{"compound": "SrCo2ZrO6", "space_group": "No. 123", "system": "under 9 GPa pressure", "method": "PET-MAD-S 1.6 (machine-learned potential)", "average volume per atom [Å³/atom]": 9.7}
{"compound": "CoCu", "space_group": "No. 187", "method": "DFT-PBE", "magnetic moment per atom [μ_B/atom]": 0.84}
{"compound": "Ga3Al3As5Sb", "space_group": "No. 156", "method": "PET-OMat-S (machine-learned potential)", "wavenumber of the lowest-lying optical phonon at the Brillouin zone centre (negative if imaginary) [cm-1]": 37.55}
{"compound": "W3Fe3C", "space_group": "No. 227", "system": "double counting: fixed, kelvin: 600", "method": "PBEsol+DMFT at 600 K with a fixed double counting, paramagnetic", "paramagnetic DMFT band gap [eV]": 0.0, "ratio of the DMFT effective mass to the band mass": 1.7, "DMFT Sommerfeld coefficient Cel/T per formula unit [mJ/(mol K²)]": 31.0, "largest long-lived local moment along one axis in paramagnetic DMFT [Bohr magnetons]": 0.8, "maximum instantaneous local moment along a single axis (DMFT) [Bohr magnetons]": 2.02}
{"compound": "CsC2N3", "space_group": "No. 189", "method": "r2SCAN+rVV10", "ρ [g/cm^3]": 3.47, "energy relative to the most stable decomposition products [meV/atom]": 7, "E_coh [eV per atom]": 5.37}
{"compound": "Cs2TlNiO4", "space_group": "No. 2", "method": "r2SCAN+U", "remark": "the magnetic order is undecided", "magnetic moment per atom [μ_B/atom]": 0.12}
{"compound": "diamond-cubic Ge", "system": "under 4.5 GPa pressure", "method": "Tersoff (force field)", "average volume per atom [Å³/atom]": 21.5, "lab value": "Ge (Fd-3m) at ambient pressure: volume 22.63 Å³/atom (298 K, diffraction)"}
{"compound": "La2Pt3Bi", "space_group": "R-3m", "method": "DFT-PBE", "ΔEf [eV per atom]": -0.82}